Simulation summary

[DFT-PBEsol] calcium iodide (Pnnm) (remark: doubtful): linear CTE α_avg (300 K) = 23.06 ppm/°C, heat-capacity-weighted average of the mode Grüneisen parameters at 300 K = 1.262
[DFT-r2SCAN] In₂PtNa (Cmcm): density ρ = 8.45 g/cc, atomisation energy per atom = 3.40 eV/atom, density of states at the Fermi level = 0.37 per eV per atom
[PET-MAD-S 1.6 (machine-learned potential)] NbVCB (P3m1): incompressibility = 255 GPa
[DFT-r2SCAN] LuLiRb₂Sb₂ (Ibam): enthalpy of formation = -0.9 eV/atom
[DFT-r2SCAN] IrKO₃ (Pm3̄m): net magnetization = 0.4 μ_B/atom
[the learned potential PET-MAD, at its own relaxed structure and not DFT's] Ba3SiN3 (P63/m): MLIP-relaxed volume = 24.05 Å³ per atom, E_f (MLIP energies, MLIP-relaxed geometries) = -0.988 eV/atom, MLIP energy above competing phases (MLIP-relaxed structures) = 58 meV/atom
[DFT-r2SCAN] IrFeTi₂Sb₂ (R3m) (remark: the magnetic order is undecided): largest atom-resolved magnetic moment = 1.90 Bohr magnetons, μ0M = 0.10 T, spin polarization ratio at the Fermi energy (absolute value) = 83 %, energy advantage of parallel spin alignment over the best alternative arrangement = 1 meV per magnetic atom
[vdW-DF3-opt2] strontium iodide (Pbcn): density ρ = 4.14 g/cc, formation energy with respect to competing phases = 35 meV/atom; vs lab value: SrI2 (Pbca): density 4.42 g/cm³
[PBE+U] iron(III) fluoride (R32): largest atom-resolved magnetic moment = 3.99 Bohr magnetons, μ0M = 0.19 T, energy advantage of parallel spin alignment over the best alternative arrangement = -154 meV per magnetic atom; vs lab value: FeF3 (Fd-3m): ordered moment 3.32 μB (for Fe, by neutron scattering); FeF3 (R-3c): saturation magnetisation 0.004 T (300 K)
[DFT (LDA)] SnTiCd₂O₆ (R3): polycrystalline longitudinal elastic wave velocity vl = 5.845 km s⁻¹, transverse acoustic velocity vT in polycrystalline form = 2.733 km s⁻¹, elastic-constant Debye temperature TD = 399.4 K
[DFT-PBEsol] ordered Mg₀.₂₅Zn₀.₇₅Te (P4̄3m): volume per atom = 29 Å³ per atom
[DFT-PBEsol] chalcopyrite BeSiAs₂ (remark: doubtful): static dielectric constant = 12
[r2SCAN+rVV10] La2SbO2 (I4/mmm): density ρ = 6.30 g/cc, atomisation energy per atom = 6.38 eV/atom, density of states at the Fermi level = 0.17 per eV per atom
[DFT-r2SCAN] Al₃Cd₂O₆ (I4̄3m): volume per atom = 14 Å³ per atom
[DFT-HSE06] potassium hydride (P6₃/mmc): theoretical minimum direct band gap = 4.57 eV
[DFT-r2SCAN] NiHfB₂ (Pnma): enthalpy of formation = -0.8 eV/atom
[DFT-r2SCAN] rock-salt lead selenide (Fm3̄m), (001) biaxial strain, ε∥ = +2.25%, ε⊥ = 0: directional harmonic mean hole mass ⟨1/mh*⟩⁻¹ = 0.150 m_0, E_strain = 11.63 meV/atom, average in-plane stress (σxx + σyy)/2 (tensile > 0) = 2.748 GPa; vs lab value: unstrained PbSe (halite, Fm-3m): hole mass 0.34 m_e
[DFT-r2SCAN] Ga₃CuLa (I4mm): enthalpy of formation = -0.6 eV/atom
[r2SCAN+rVV10] In₅CaN₂ (P3̄m1): spin polarization of the current (negative for minority spin) = 0.0 %, square root of the Fermi-surface average of v_F² = 11.05 10⁵ m/s, smallest principal plasma frequency = 1.21 eV, bulk resistivity times mean free path, ρ0λ = 31.2 10⁻¹⁶ Ω m², (ρλ)_min (best transport axis) = 21.9 10⁻¹⁶ Ω m², (ρλ)_max (worst axis) = 219.6 10⁻¹⁶ Ω m²
[r2SCAN+U] Co₃Rb₃F₁₄ (C2/m): enthalpy of formation = -2.3 eV/atom
[DFT-r2SCAN] AlYC₄ (I4₁/amd): density ρ = 3.61 g/cc, atomisation energy per atom = 6.38 eV/atom, density of states at the Fermi level = 0.252 per eV per atom
[DFT-PBEsol] PbHgPd₃S₂ (R3̄m): volume per atom = 19 Å³ per atom
[rev-vdW-DF2] NaCl-type barium selenide, -2% uniaxial deformation along [111]: volume per atom = 37 Å³ per atom; vs lab value: unstrained BaSe (Fm-3m): volume 35.94 Å³/atom (diffraction)
[DFT-PBE] Cr2SiO6 (P42/mnm): largest atom-resolved magnetic moment = 1.63 Bohr magnetons, μ0M = 0.00 T, spin polarization ratio at the Fermi energy (absolute value) = 0.0 %, energy advantage of parallel spin alignment over the best alternative arrangement = -15 meV per magnetic atom
[a learned potential, quasi-harmonic to first order, on a structure that the potential relaxed and DFT didn't] Al₉Os₃Hf₂ (Cmcm): average linear thermal expansion coefficient at 300 K (machine-learning potential) = 8.0 ppm/°C, average linear CTE (300–1000 K, MLIP) = 8.7 ppm/°C, mean Grüneisen constant at 300 K using a machine-learned force field = 1.58, thermal pressure coefficient αK_T at 300 K (MLIP) = 3.67 MPa/K, αa(300 K) from a machine-learned interatomic potential = 8.4 ppm/°C, αb (300 K, MLIP) = 11.3 ppm/°C
[PET-OMat-S (machine-learned potential)] ZnNiSe₂ (R3̄m) (remark: without LO-TO splitting): highest optical phonon frequency at Γ = 203 cm-1
[PBEsol, Reuss's bound at 300 K] Al₃CoO₆ (R3): Reuss-averaged bulk modulus at 300 K (PBEsol) = 238 GPa
[DFT-PBEsol] HfTi2N3 (I4/mmm): density ρ = 8.649 g/cc, nearest-neighbor distance averaged over all atoms = 2.089 Å, cell parameter a = 3.058 Å, cell length c = 12.98 Å, avg. NN distance at the Ti site (6 neighbors) = 2.161 Å
[DFT-PBEsol] γ-TiAl (P4/mmm), at 2 GPa: elastic-constant Debye temperature TD = 567.0 K
[DFT-PBE] La₄O₃N₂ (Cmcm): net magnetization = 0.0 μ_B/atom
[DFT-r2SCAN] CuIn3P2S2 (P-4m2): density ρ = 4.72 g/cc, formation energy with respect to competing phases = 14 meV/atom
[r2SCAN+rVV10] 2H-niobium ditelluride: solar absorptance αs (flat surface) = 62 %, a* minus b* in the CIE L*a*b* colour space = -10